DFT results

G0W0@r2SCAN gives AgSbS$_{2}$ [R$\bar{3}$m] a lowest direct QP gap from one-shot GW starting from r2SCAN of 1.30 eV and a r2SCAN-based G0W0 direct–fundamental gap difference of 0.83 eV. Experiment gives AgSbS2 (miargyrite, monoclinic, Cc) a band gap of 1.72 eV (powder, diffuse reflectance spectroscopy).

G0W0@r2SCAN predicts that wurtzite MgSe [P6$_{3}$mc] (start: r²SCAN) has a lowest direct QP gap from one-shot GW starting from r2SCAN of 4.61 eV and a r2SCAN-based G0W0 direct–fundamental gap difference of 0.00 eV. In experiments on MgSe (zinc blende, F-43m), the band gap is 4.05 eV (300 K).

G0W0@r2SCAN gives Y2Te3 [Immm] (start: r²SCAN) a lowest direct QP gap from one-shot GW starting from r2SCAN of 2.10 eV and a r2SCAN-based G0W0 direct–fundamental gap difference of 0.77 eV.

G0W0@r2SCAN predicts that ZnAl$_{2}$P$_{2}$S [Pmn2$_{1}$] (start: r²SCAN) has a lowest direct QP gap from one-shot GW starting from r2SCAN of 3.01 eV and a r2SCAN-based G0W0 direct–fundamental gap difference of 0.02 eV.